| formula | symmetry | system | method | result | experiment |
|---|---|---|---|---|---|
| Ti3Sb | Pm-3n | - | PBEsol | lowest optical phonon at the zone centre (negative if imaginary) 97.10 cm⁻¹; mean linear thermal expansion coefficient at 300 K 9.560 10⁻⁶/K; mean Grüneisen parameter at 300 K 1.562; heat capacity at constant pressure at 300 K 99.52 J/(mol K); entropy at 298.15 K 131.00 J/(mol K) | - |
| zinc-blende BeSe | F-43m | - | PET-OMAD-S (machine-learned potential) | mean linear thermal expansion coefficient at 300 K 7.150 10⁻⁶/K; mean Grüneisen parameter at 300 K 0.839; heat capacity at constant pressure at 300 K 39.68 J/(mol K); entropy at 298.15 K 43.68 J/(mol K) | - |
| Ir5Zn2B2As | P4/mbm | - | a learned potential, quasi-harmonic to first order, at constant pressure, on a structure that the potential relaxed and DFT didn't | heat capacity at constant pressure at 300 K by a learned potential 226 J/(mol K) | - |
| Y4CdHg3 | Im-3m | - | PBEsol | mean linear thermal expansion coefficient at 300 K 13.38 10⁻⁶/K; mean Grüneisen parameter at 300 K 1.695; heat capacity at constant pressure at 300 K 205.68 J/(mol K); entropy at 298.15 K 394.40 J/(mol K) | - |
| dolomite (CaMgC2O6) | - | - | PET-OMAD-S (machine-learned potential) | mean linear thermal expansion coefficient at 300 K 8.758 10⁻⁶/K; mean Grüneisen parameter at 300 K 0.942; heat capacity at constant pressure at 300 K 158.1 J/(mol K); entropy at 298.15 K 160.5 J/(mol K) | linear thermal expansion coefficient = 10.3 10⁻⁶/K (dolomite, 293 to 473 K), Grüneisen parameter = 1.06 (dolomite, 298 K), heat capacity = 157.53 J/(mol K) (dolomite, single crystal, 298 K), standard entropy = 155.2 J/(mol K) (298.15 K, evaluated compilation) |
| Sc3NiAl3Si2 | P-62m | - | PET-OMat, by thermodynamic integration | melting point by a universal potential 1543 K; heat of fusion by a universal potential 289.8 kJ/mol; change of volume on melting by a universal potential 8.9 % | - |
| Li2LaPd2 | I4/mmm | - | PBEsol, quasi-harmonic to first order, at constant pressure | heat capacity at constant pressure at 300 K by PBEsol 119.0 J/(mol K) | - |
| Al6P5N | P31m | - | PET-OMAD-S (machine-learned potential) | mean linear thermal expansion coefficient at 300 K 3.541 10⁻⁶/K; mean Grüneisen parameter at 300 K 0.550; heat capacity at constant pressure at 300 K 241.6 J/(mol K); entropy at 298.15 K 243.5 J/(mol K) | - |
| lanthanum platinum antimonide (LaPtSb) | F-43m | element: Pt | r2SCAN, harmonic | ratio of the lowest phonon gap's upper edge to its lower (1 if there is no gap) by r2SCAN 1.08; zero-point energy by r2SCAN 18.5 meV per atom; vibrational entropy at 298 K by r2SCAN 139.8 J/(mol K); mean frequency of Pt's vibrations by r2SCAN 59 cm⁻¹; mean force constant of Pt by r2SCAN 48 N/m; root-mean-square displacement of Pt along one axis at 0 K by r2SCAN 0.0419 Å | - |
| rock-salt CsCl | Fm-3m | - | PET-OMAD-S (machine-learned potential) | mean linear thermal expansion coefficient at 300 K 43.49 10⁻⁶/K; mean Grüneisen parameter at 300 K 1.862; heat capacity at constant pressure at 300 K 52.82 J/(mol K); entropy at 298.15 K 105.54 J/(mol K) | CsCl (CsCl structure, Pm-3m): heat capacity = 52.46 J/(mol K) (299 K); CsCl (CsCl type, Pm-3m): linear thermal expansion coefficient = 53 10⁻⁶/K (313 K); CsCl (Pm-3m): Grüneisen parameter = 1.97 (expansion); CsCl (cubic, Pm-3m): standard entropy = 101.2 J/(mol K) (298 K) |
| B2 CsBr | - | - | LDA | mean linear thermal expansion coefficient at 300 K 37.13 10⁻⁶/K; mean Grüneisen parameter at 300 K 2.058; heat capacity at constant pressure at 300 K 52.80 J/(mol K); entropy at 298.15 K 108.40 J/(mol K) | linear thermal expansion coefficient = 47.9 10⁻⁶/K (293 to 323 K), Grüneisen parameter = 1.93 (expansion), heat capacity = 52.9 J/(mol K) (298 K), standard entropy = 113.1 J/(mol K) (298.15 K, evaluated compilation) |
| lithium aluminum oxide (LiAlO2) | P-3m1 | - | r2SCAN, harmonic, at constant volume | harmonic heat capacity at 298 K by r2SCAN 67.2 J/(mol K) | LiAlO2 (α, R-3m): heat capacity = 67.83 J/(mol K) (298.15 K) |